{"formula": "monoclinic BaBiLaO6Sr", "sg": "Pc", "xc": "r2SCAN", "remark": "without LO-TO splitting", "top optical phonon [cm⁻¹]": 596}
{"formula": "TaW2Mo", "sg": "F-43m", "xc": "LDA", "remark": "without LO-TO splitting", "top optical phonon [cm⁻¹]": 232}
{"formula": "LaAuGa6", "sg": "P4/mmm", "case": "+1% biaxial strain in the (100) plane", "xc": "HSE06", "remark": "without LO-TO splitting", "top optical phonon [cm⁻¹]": 250}
{"formula": "In3Ga2As5", "sg": "I-4m2", "xc": "r2SCAN", "remark": "without LO-TO splitting", "top optical phonon [cm⁻¹]": 257, "experiment": "In0.6Ga0.4As (alloy, F-43m): highest zone-centre phonon 255 cm⁻¹ (far-infrared reflectivity)"}